Computed values

* defect chalcopyrite CdGa2Se4: r2SCAN+rVV10 mean electron effective mass 0.18 m_e; vs measured: electron mass 0.14 m_e (single crystal, 13 K, analysis of measured exciton spectra)
* Ra2NF [R-3m]: r2SCAN+rVV10 mean electron effective mass 0.54 m_e
* Ga2Al4P5As [Cm], (001) in-plane biaxial strain of +1%: r²SCAN mean electron effective mass 0.35 m_e
* C16H14N2O [P2_1/m]: r2SCAN+rVV10 mean electron effective mass 5.40 m_e
* BaSrSe2O8 [P-3m1]: LDA mean electron effective mass 0.49 m_e
* Dy2S3 [Pnma]: r²SCAN mean electron effective mass 0.46 m_e
* RbCu2I3 [Pnma]: r2SCAN+rVV10 mean electron effective mass 0.29 m_e
* CsNaCdSe2 [I-4m2]: BLYP mean electron effective mass 0.20 m_e
* Rb2SiTe2S [P-1]: r2SCAN+rVV10 mean electron effective mass 1.10 m_e
* Mg2Hg2SF6 [Fd-3m]: r²SCAN mean electron effective mass 0.47 m_e
* AgAuCuTaTe4 [P222]: r2SCAN+SOC mean electron effective mass 1.04 m_e
* SrCa7Mn7TiO24 [R3m]: r2SCAN+U mean electron effective mass 0.42 m_e
* CsPbBr3 [P4/mbm], under uniaxial strain of -3% in the [001] direction: TASK mean electron effective mass 0.32 m_e
* KAuCdS2 [P2/c], under uniaxial strain of -0.5% in the [100] direction: vdW-DF mean electron effective mass 0.45 m_e
* K3Ca2F7 [I4/mmm]: PBEsol mean electron effective mass 0.57 m_e
* C10H16N6O4S [P-1]: r2SCAN+rVV10 mean electron effective mass 15.00 m_e
* KLaP2S6 [P2_1/c]: r²SCAN mean electron effective mass 10.00 m_e
* MgMn6Nb4O18 [P3]: r2SCAN+U mean electron effective mass 8.20 m_e
* Pb2GdSbO6 [C2/m]: r²SCAN mean electron effective mass 0.39 m_e
* SrNb2O6 [P-31m], (0001) in-plane biaxial strain of -2.4%: vdW-DF2 mean electron effective mass 1.38 m_e
* Cd3GeS3Te [Amm2], -4.5% biaxial strain in the (001) plane: HLE17 mean electron effective mass 0.39 m_e
* Rb2Cu(CO3)2 [C2/m]: r²SCAN mean electron effective mass 2.80 m_e
* Al4SnGeTe2 [I-4], under uniaxial strain of -2.4% in the [110] direction: HSE06 (remark: doubtful) mean electron effective mass 0.22 m_e
* OsRuP4 [P2/m]: OFR2 mean electron effective mass 0.81 m_e